Calculated properties

triclinic K2Sb2Se5 (P-1) by r²SCAN+rVV10 → volume per atom 31.8 A^3/atom
tetragonal Cu2AuSbSe4 (I-42m) by PET-OMat-S (machine-learned potential) → volume per atom 24.7 A^3/atom
orthorhombic TaS2Br (Cmcm) by r²SCAN+rVV10 → volume per atom 20.8 A^3/atom
cubic LiCa4B3N6 (Im-3m) by DFT (LDA) → volume per atom 12.0 A^3/atom [measured: volume 12.86 Å³/atom (diffraction)]
hexagonal Sc3Hf2Sb3 (P6_3/mcm) by DFT-r2SCAN → volume per atom 22.4 A^3/atom
trigonal PtTeSe (P3m1) by DFT-HSE06 → volume per atom 23.2 A^3/atom
tetragonal Ge2Si (I4/mcm) by DFT (LDA) → volume per atom 17.3 A^3/atom
tetragonal InGa2P2As (I-4m2), biaxial ε_∥ = +2.4%, (001) plane by GFN1-xTB (tight binding) → volume per atom 24.1 A^3/atom
TiTaNb2 (P4/mmm) by DFT-r2SCAN → volume per atom 17.9 A^3/atom
triclinic Y2V2O7 (P-1) by r²SCAN+U → volume per atom 14.5 A^3/atom
tetragonal AgAl3As2Se2 (P-4m2) by DFT-r2SCAN → volume per atom 23.8 A^3/atom
rhombohedral BaSb2Al2O7 (R32), -2.4% axial strain in the [11-20] direction by DFT-PBEsol → volume per atom 16.9 A^3/atom
Fe3Pd6Au (P21/m) by DFT-r2SCAN → volume per atom 14.7 A^3/atom
cubic AgSbO3 (Fd-3m) by DFT-r2SCAN → volume per atom 13.6 A^3/atom [measured: volume 13.44 Å³/atom (298 K, diffraction)]
monoclinic Pb4(BO3)2(SO4) (P2_1/c) by DFT-r2SCAN → volume per atom 14.7 A^3/atom [measured: volume 14.55 Å³/atom (294 K, diffraction)]
orthorhombic Ca6Pd2SbAu3 (Immm) by DFT-r2SCAN → volume per atom 23.8 A^3/atom